Q: What does DFT (r2SCAN) give for V2Ni6Rh in C2/m?
A: The ω$_p$ is 2.84 eV, the Fermi velocity v$_F$ (rms) is 1.89 ×10⁵ m/s, the figure of merit ρ$_{0λ}$ is 12.8 ×10⁻¹⁶ Ω m², the plasma frequency along the direction where it is lowest is 2.58 eV, the maximum plasma frequency is 3.20 eV and the product of resistivity and electron mean free path along the most favourable axis is 10.0 ×10⁻¹⁶ Ω m².

Task: estimate the r²SCAN+U result for MnPaGe$_2$O$_8$ in I-4m2, No. 119.
Answer: ω$_p$ 0.45 eV, Fermi velocity v$_F$ (rms) 1.61 ×10⁵ m/s, figure of merit ρ$_{0λ}$ 479 ×10⁻¹⁶ Ω m², plasma frequency along the direction where it is lowest 0.23 eV, maximum plasma frequency 0.53 eV and product of resistivity and electron mean free path along the most favourable axis 363 ×10⁻¹⁶ Ω m²

Q: What does DFT (r2SCAN) give for La$_2$NiGa in P2$_1$/m, No. 11?
A: The ω$_p$ is 2.30 eV, the Fermi velocity v$_F$ (rms) is 2.54 ×10⁵ m/s, the figure of merit ρ$_{0λ}$ is 25.9 ×10⁻¹⁶ Ω m², the plasma frequency along the direction where it is lowest is 1.64 eV, the maximum plasma frequency is 2.71 eV and the product of resistivity and electron mean free path along the most favourable axis is 20.8 ×10⁻¹⁶ Ω m².

Q: What does DFT (r2SCAN) give for MnFeRhSi in F-43m, No. 216?
A: The ω$_p$ is 2.24 eV, the Fermi velocity v$_F$ (rms) is 2.55 ×10⁵ m/s and the figure of merit ρ$_{0λ}$ is 27.2 ×10⁻¹⁶ Ω m².

Q: What does DFT (r2SCAN) give for CaFeCoC2 in I-4m2?
A: The ω$_p$ is 3.70 eV, the Fermi velocity v$_F$ (rms) is 3.86 ×10⁵ m/s, the figure of merit ρ$_{0λ}$ is 15.3 ×10⁻¹⁶ Ω m², the plasma frequency along the direction where it is lowest is 3.18 eV, the maximum plasma frequency is 3.94 eV and the product of resistivity and electron mean free path along the most favourable axis is 13.8 ×10⁻¹⁶ Ω m².

Task: estimate the DFT (r2SCAN) result for Y4IrInGe4 in C2/m.
Answer: ω$_p$ 1.71 eV, Fermi velocity v$_F$ (rms) 3.02 ×10⁵ m/s, figure of merit ρ$_{0λ}$ 55.1 ×10⁻¹⁶ Ω m², plasma frequency along the direction where it is lowest 1.22 eV, maximum plasma frequency 2.24 eV and product of resistivity and electron mean free path along the most favourable axis 35.1 ×10⁻¹⁶ Ω m²

Task: estimate the DFT (r2SCAN) result for BaMg$_2$In$_2$ in I4/mmm, No. 139.
Answer: ω$_p$ 4.62 eV, Fermi velocity v$_F$ (rms) 7.53 ×10⁵ m/s, figure of merit ρ$_{0λ}$ 17.9 ×10⁻¹⁶ Ω m², plasma frequency along the direction where it is lowest 4.25 eV, maximum plasma frequency 5.26 eV and product of resistivity and electron mean free path along the most favourable axis 15.0 ×10⁻¹⁶ Ω m²

Task: estimate the DFT (r2SCAN) result for Zr2GaBi3 in P-4m2.
Answer: ω$_p$ 3.82 eV, Fermi velocity v$_F$ (rms) 5.85 ×10⁵ m/s, figure of merit ρ$_{0λ}$ 21.2 ×10⁻¹⁶ Ω m², plasma frequency along the direction where it is lowest 2.09 eV, maximum plasma frequency 4.44 eV and product of resistivity and electron mean free path along the most favourable axis 15.8 ×10⁻¹⁶ Ω m²

Task: estimate the DFT (r2SCAN) result for CoNi$_2$IrAl$_4$ in R-3m, No. 166.
Answer: ω$_p$ 4.92 eV, Fermi velocity v$_F$ (rms) 5.70 ×10⁵ m/s, figure of merit ρ$_{0λ}$ 15.0 ×10⁻¹⁶ Ω m², plasma frequency along the direction where it is lowest 4.62 eV, maximum plasma frequency 5.06 eV and product of resistivity and electron mean free path along the most favourable axis 14.4 ×10⁻¹⁶ Ω m²

Task: estimate the DFT (r2SCAN) result for Pd$_9$PtBi$_2$ in P4/mmm, No. 123.
Answer: ω$_p$ 2.52 eV, Fermi velocity v$_F$ (rms) 2.65 ×10⁵ m/s, figure of merit ρ$_{0λ}$ 23.9 ×10⁻¹⁶ Ω m², plasma frequency along the direction where it is lowest 2.41 eV, maximum plasma frequency 2.73 eV and product of resistivity and electron mean free path along the most favourable axis 20.7 ×10⁻¹⁶ Ω m²

Q: What does DFT (r2SCAN) give for Mg$_6$PtGa$_2$ in P-62m, No. 189?
A: The ω$_p$ is 5.19 eV, the Fermi velocity v$_F$ (rms) is 7.43 ×10⁵ m/s, the figure of merit ρ$_{0λ}$ is 14.7 ×10⁻¹⁶ Ω m², the plasma frequency along the direction where it is lowest is 5.10 eV, the maximum plasma frequency is 5.37 eV and the product of resistivity and electron mean free path along the most favourable axis is 14.5 ×10⁻¹⁶ Ω m².

Task: estimate the DFT (r2SCAN) result for SrCa$_8$Rh$_2$ in C2/m, No. 12.
Answer: ω$_p$ 2.62 eV, Fermi velocity v$_F$ (rms) 3.63 ×10⁵ m/s, figure of merit ρ$_{0λ}$ 28.2 ×10⁻¹⁶ Ω m², plasma frequency along the direction where it is lowest 2.26 eV, maximum plasma frequency 2.84 eV and product of resistivity and electron mean free path along the most favourable axis 24.9 ×10⁻¹⁶ Ω m²

Q: What does DFT (r2SCAN) give for Sc$_3$Co$_6$Si$_2$ in Im-3m, No. 229?
A: The ω$_p$ is 1.84 eV, the Fermi velocity v$_F$ (rms) is 1.75 ×10⁵ m/s, the figure of merit ρ$_{0λ}$ is 29.3 ×10⁻¹⁶ Ω m² and the current spin polarization is 51 %.

Q: What does DFT (r2SCAN) give for Y$_3$Co$_4$Al$_{12}$ in P6$_3$/mmc, No. 194?
A: The ω$_p$ is 1.99 eV, the Fermi velocity v$_F$ (rms) is 2.88 ×10⁵ m/s, the figure of merit ρ$_{0λ}$ is 41.0 ×10⁻¹⁶ Ω m², the plasma frequency along the direction where it is lowest is 1.81 eV, the maximum plasma frequency is 2.07 eV and the product of resistivity and electron mean free path along the most favourable axis is 38.8 ×10⁻¹⁶ Ω m².

Q: What does DFT (r2SCAN) give for triiron silicide in P6$_3$/mmc, No. 194?
A: The ω$_p$ is 4.67 eV, the Fermi velocity v$_F$ (rms) is 4.18 ×10⁵ m/s, the figure of merit ρ$_{0λ}$ is 11.5 ×10⁻¹⁶ Ω m², the plasma frequency along the direction where it is lowest is 4.07 eV, the maximum plasma frequency is 5.68 eV and the product of resistivity and electron mean free path along the most favourable axis is 8.23 ×10⁻¹⁶ Ω m².

Task: estimate the DFT (r2SCAN) result for Sc6Pd5Al in Cmmm.
Answer: ω$_p$ 4.49 eV, Fermi velocity v$_F$ (rms) 4.68 ×10⁵ m/s, figure of merit ρ$_{0λ}$ 12.0 ×10⁻¹⁶ Ω m², plasma frequency along the direction where it is lowest 4.21 eV, maximum plasma frequency 4.66 eV and product of resistivity and electron mean free path along the most favourable axis 11.1 ×10⁻¹⁶ Ω m²

Q: What does DFT (r2SCAN) give for Mg2Au8Ge in Immm?
A: The ω$_p$ is 6.17 eV, the Fermi velocity v$_F$ (rms) is 9.49 ×10⁵ m/s, the figure of merit ρ$_{0λ}$ is 12.8 ×10⁻¹⁶ Ω m², the plasma frequency along the direction where it is lowest is 5.65 eV, the maximum plasma frequency is 6.51 eV and the product of resistivity and electron mean free path along the most favourable axis is 11.8 ×10⁻¹⁶ Ω m².

Task: estimate the DFT (r2SCAN) result for Sc$_4$Zr$_5$ in I4/mmm, No. 139.
Answer: ω$_p$ 2.93 eV, Fermi velocity v$_F$ (rms) 2.35 ×10⁵ m/s, figure of merit ρ$_{0λ}$ 15.0 ×10⁻¹⁶ Ω m², plasma frequency along the direction where it is lowest 2.66 eV, maximum plasma frequency 3.05 eV and product of resistivity and electron mean free path along the most favourable axis 14.5 ×10⁻¹⁶ Ω m²

Q: What does DFT (r2SCAN) give for WC-type niobium mononitride?
A: The ω$_p$ is 1.32 eV, the Fermi velocity v$_F$ (rms) is 2.94 ×10⁵ m/s, the figure of merit ρ$_{0λ}$ is 88.4 ×10⁻¹⁶ Ω m², the plasma frequency along the direction where it is lowest is 1.13 eV, the maximum plasma frequency is 1.41 eV and the product of resistivity and electron mean free path along the most favourable axis is 78.8 ×10⁻¹⁶ Ω m².
Experimentally, NbN (Fm-3m) has a plasma energy of 7.17 eV (film, 295 K, Drude-Lorentz fit to published optical spectra).

Task: estimate the DFT (r2SCAN) result for Ni$_{15}$Zn$_4$Ge in P4/mmm, No. 123.
Answer: ω$_p$ 3.89 eV, Fermi velocity v$_F$ (rms) 3.20 ×10⁵ m/s, figure of merit ρ$_{0λ}$ 12.2 ×10⁻¹⁶ Ω m², plasma frequency along the direction where it is lowest 3.32 eV, maximum plasma frequency 4.14 eV and product of resistivity and electron mean free path along the most favourable axis 10.7 ×10⁻¹⁶ Ω m²

Task: estimate the DFT (r2SCAN) result for Ba$_2$NiCu$_3$Si$_2$ in P3m1, No. 156.
Answer: ω$_p$ 3.92 eV, Fermi velocity v$_F$ (rms) 5.56 ×10⁵ m/s, figure of merit ρ$_{0λ}$ 19.4 ×10⁻¹⁶ Ω m², plasma frequency along the direction where it is lowest 2.24 eV, maximum plasma frequency 4.53 eV and product of resistivity and electron mean free path along the most favourable axis 15.2 ×10⁻¹⁶ Ω m²

Task: estimate the DFT (r2SCAN) result for BaAuSi in P2$_1$3, No. 198.
Answer: ω$_p$ 1.62 eV, Fermi velocity v$_F$ (rms) 2.86 ×10⁵ m/s and figure of merit ρ$_{0λ}$ 56.8 ×10⁻¹⁶ Ω m²

Task: estimate the DFT (r2SCAN) result for Mg$_8$RhGe$_2$ in C2/m, No. 12.
Answer: ω$_p$ 3.14 eV, Fermi velocity v$_F$ (rms) 5.89 ×10⁵ m/s, figure of merit ρ$_{0λ}$ 31.4 ×10⁻¹⁶ Ω m², plasma frequency along the direction where it is lowest 2.17 eV, maximum plasma frequency 3.56 eV and product of resistivity and electron mean free path along the most favourable axis 25.5 ×10⁻¹⁶ Ω m²

Task: estimate the DFT (r2SCAN) result for ZrTa3V8 in P3m1.
Answer: ω$_p$ 2.50 eV, Fermi velocity v$_F$ (rms) 1.75 ×10⁵ m/s, figure of merit ρ$_{0λ}$ 15.3 ×10⁻¹⁶ Ω m², plasma frequency along the direction where it is lowest 2.35 eV, maximum plasma frequency 2.56 eV and product of resistivity and electron mean free path along the most favourable axis 14.3 ×10⁻¹⁶ Ω m²